DFT results

Crystal; Symmetry; Method; Remark; Result; observed
cesium manganese bromide; P6₃/mmc; revTPSS; -; spin moment of manganese 4.39 μB; ordered moment 3.5 μB (CsNiCl3 type, for Mn, 4.5 K)
manganese tetraboride; P2₁/c; LDA; -; spin moment of manganese 0.00 μB; -
spinel V₂MnO₄; -; r2SCAN; -; "spin moment of manganese 3.88 μB; spin moment of vanadium 1.52 μB"; ordered moment 4.2 μB (for Mn, roughly, at 5 K, by neutron diffraction, on a powder), ordered moment 1.3 μB (for V, roughly, at 5 K, by neutron diffraction, on a powder)
Heusler GaMnRu₂; -; HSE06; -; spin moment of manganese 3.62 μB; -
MnNa₂Ge₂Se₆; I4/mcm; PBE+D3; D3 may have made this false; spin moment of manganese 4.06 μB; -
CdCl2-type manganese(II) chloride; -; PBE+U; -; spin moment of manganese 4.53 μB; -
alpha-manganese arsenide; P6₃/mmc; PBE+D3; -; "spin moment of manganese 2.48 μB; spin moment of arsenic 0.09 μB"; ordered moment 3.4 μB (NiAs type, for Mn), ordered moment 0.23 μB (NiAs type, for As, antiparallel to Mn moment, ferromagnetic state, neutron diffraction)